Computed values

RuPb2 (P42/mnm), (100) surface, 16.8 Å film by GGA-PBEsol -> electron work function 4.0 eV
La$_{4}$In$_{3}$ (No. 220) by a learned potential, quasi-harmonic to first order, on a structure that the potential relaxed and DFT didn't -> orientationally averaged coefficient of linear thermal expansion α at 300 K from a machine-learned interatomic potential 11.1 10⁻⁶/K, mean linear thermal expansion coefficient from 300 to 1000 K predicted by a machine-learning potential 11.2 10⁻⁶/K, mean Grüneisen constant at 300 K using a machine-learned force field 1.28, constant-volume temperature derivative of pressure at 300 K from a machine-learned force field 1.60 MPa/K, α$_{a}$(300 K) from a machine-learned interatomic potential 11.1 10⁻⁶/K, coefficient of thermal expansion in the b direction at 300 K calculated with a machine learning interatomic potential 11.1 10⁻⁶/K
CuPt-ordered In$_{0.5}$Al$_{0.5}$P (No. 160), +2.25% axial strain along [11$\bar{2}$0] at fixed cross-section by HSE06@PBE -> theoretical minimum direct energy gap 1.972 eV [measured: In0.5Al0.5P (zincblende random alloy, F-43m): smallest direct gap = 2.6 eV (film, low-temperature optical absorption)]
AgAlS$_{2}$ (No. 115) by r²SCAN -> effective hole mass m$_{h}$* along the direction of largest mass 1.97 m₀, energy separation between the highest and second-highest valence bands at the VBM k-point 0.00 eV, minimum same-k energy spacing from the lowest conduction band to the next near the conduction band minimum 1.17 eV, minimum VB1–VB2 splitting over states near the VBM 0.00 eV, energy separation between the CBM and the opposite-spin conduction band edge 0.00 eV, splitting between the spin-up and spin-down valence band maxima 0.00 eV
LaCCl (No. 12) by r2SCAN+rVV10 -> IP of the freestanding monolayer 4.58 eV, vacuum level offset ΔE$_{vac}$ between the two sides of an isolated layer 0.00 eV, theoretical bandgap difference ΔE$_{g}$ (isolated layer minus bulk crystal) 0.00 eV, isolated-layer net areal moment density m/A 0 μB per nm², exfoliation energy 13.3 meV/Å^2
TiCoAg$_{2}$ (No. 99) by GGA-PBEsol -> volume 15 Å³/atom
Cs$_{2}$SnF$_{4}$ (No. 63) by r²SCAN -> crystallographic density D$_{x}$ 4.33 g/cm^3, energy relative to the most stable decomposition products 39 meV/atom, cohesive energy (E$_{coh}$) 3.88 eV/atom
LuHfO$_{3}$F (No. 4) by HSE -> formation energy -3.7 eV/atom
Sb$_{2}$S$_{3}$ (No. 12), freestanding sheet, 2L by HSE03 -> theoretical electronic band gap 1.5 eV [measured: bulk Sb2S3 (Pnma): band gap = 1.78 eV (direct)]
MgNbC$_{2}$O$_{5}$ (No. 12) by r2SCAN, of the electrons alone, at long wavelengths -> n$_{max}$ − n$_{min}$ 0.207, refractive index (RI) 1.886
gray tin (Sn), +2.4% equibiaxial strain in (111) by GGA-PBEsol -> volume 36 Å³/atom [measured: unstrained Sn (Fd-3m): volume = 34.19 Å³/atom (diffraction)]
CaH$_{2}$ (No. 225) by LDA -> bulk modulus B 50 GPa